DFT results

cupric chromate (space group C2/c, monoclinic) by r²SCAN+U => bulk modulus B 52 GPa
SbAs3 (space group R-3m, rhombohedral) by r²SCAN+rVV10 => plasma energy 2.22 eV, rms electron group velocity at EF 6.24 ×10⁵ m/s, figure of merit ρ0λ 66.0 ×10⁻¹⁶ Ω m², lowest plasma frequency ωp 2.20 eV, maximum plasma frequency 2.26 eV, best-axis ρλ 61.2 ×10⁻¹⁶ Ω m²
bilayer with PtSeS on top of PtSe2 by HSE06 with r²SCAN's spin-orbit shift => calculated bandgap of PtSe2 1.74 eV, calculated bandgap of PtSeS 2.11 eV
Ni2WAl (space group P-1) by r²SCAN => enthalpy of formation -0.3 eV/atom
NaAcO2 (space group P21/c, monoclinic), gap: HSE06 by the Bethe-Salpeter equation (on r²SCAN's bands, from HSE06's gap) => excitation energy of the lowest bright exciton (using the HSE06 band gap) 4.40 eV
AgSn3Se6 (space group R3, rhombohedral), 119Sn Mössbauer effect by r²SCAN+rVV10 => average isomer shift relative to CaSnO3 or SnO2 1.96 mm/s
Rb3LaPu2O9 (space group P3m1, trigonal) by r²SCAN => energy above the hull (EAH) 52 meV per atom, cohesive energy of the solid 5.23 eV/atom, ρ 6.77 g cm⁻³, formation energy E_f calculated with spin–orbit coupling (SOC) -2.751 eV/atom
GdMgSn (space group I4/mmm) by Meep, on r²SCAN => wire-grid PER at 365 nm 30.6 dB, wire-grid transmission for the passed polarisation at 365 nm 65 %
Mn2Bi3 (space group R-3c), (10-11) surface, 8.5 Å film by GGA-PBEsol => total magnetic moment per atom 1.4 Bohr magnetons per atom
Ba2YPoO6 (space group R-3) by r²SCAN => mean atomic volume 16 Å³ per atom
SrZnO2 (space group Pnma) by r²SCAN+SOC => r²SCAN energy gap with spin-orbit interaction 2.78 eV [expt.: SrZnO2 (Pnma): band gap 3.95 eV (nanostructure, optical absorption edge)]
Bi2SiO5(100) with a SrTiN2(001) overlayer by r²SCAN+rVV10 => d_min (film–substrate) 2.27 Å, interface dipole barrier -3.44 eV
CaPd2In5 (space group Immm, orthorhombic) by r²SCAN => magnitude of e²qQ/h at the Pd site 30.4 MHz, highest ν_NQR(Pd) 8.77 MHz
CdSiO3 (space group P21/c) by r²SCAN => energy above the hull (EAH) 0.0 meV per atom, cohesive energy of the solid 5.22 eV/atom, ρ 4.92 g cm⁻³ [expt.: density 4.928 g/cm³]
Ba3OTe2 (space group Pnma, orthorhombic), temp. 600 K by r²SCAN+rVV10 => a-axis lattice thermal conductivity 0.53 W/m-K, LTC along the b-axis 0.92 W/m-K, κph ∥ c 0.50 W/m-K
ZnSi2Te (space group R3m, rhombohedral) by r²SCAN+rVV10 => ρ 4.36 g cm⁻³, energy above the convex hull of competing phases 195 meV per atom, cohesive energy of the solid 3.53 eV/atom
Na5LiFe2(CO3)2(PO4)2 (space group Pm, monoclinic) by r²SCAN+U => energy above the hull (EAH) 11 meV per atom, ρ 3.02 g cm⁻³
CsAlSiO4 (space group Pna21, orthorhombic) by r²SCAN => Vzz at the Cs nucleus 3.12 ×10²¹ V/m², EFG asymmetry (Cs) 0.54, magnitude of e²qQ/h at the Cs site 0.259 MHz, highest ν_NQR(Cs) 0.054 MHz, Vzz at the Al nucleus 0.22 ×10²¹ V/m², EFG asymmetry (Al) 0.37
PbTl2Se2O8 (space group R-3m, rhombohedral) by GGA-PBEsol => bulk modulus B 36 GPa
double perovskite strontium aluminum niobate by WC => calculated band gap Eg 3.0 eV
TlSrMnBr6 (space group P-3, trigonal) by r²SCAN+U+rVV10 => energy above the hull (EAH) 85 meV per atom, ρ 4.65 g cm⁻³, formation energy E_f calculated with spin–orbit coupling (SOC) -1.367 eV/atom
Zn4GaAl (space group Pmmm) by r²SCAN => spectral reflectance R(λ) at 450 nm 84 %, spectral reflectance R(λ) at 550 nm 77 %, spectral reflectance R(λ) at 633 nm 81 %, spectral reflectance R(λ) at 650 nm 84 %
Ga2AlN3 (space group Imm2, orthorhombic) by HSE => calculated minimum direct band gap 3.61 eV [expt.: Ga2AlN3 (alloy, P63mc): band gap 4.09 eV (film, photoluminescence peak)]
Sc6WO12 (space group R-3), holes by HSE06+SOC => Seebeck coefficient at 900 K and a carrier concentration of 1e+18 cm⁻³ 823 μV K⁻¹, Seebeck coefficient at 900 K and a carrier concentration of 1e+19 cm⁻³ 625 μV K⁻¹, Seebeck coefficient at 900 K and a carrier concentration of 1e+20 cm⁻³ 427 μV K⁻¹, Seebeck coefficient at 900 K and a carrier concentration of 1e+21 cm⁻³ 235 μV K⁻¹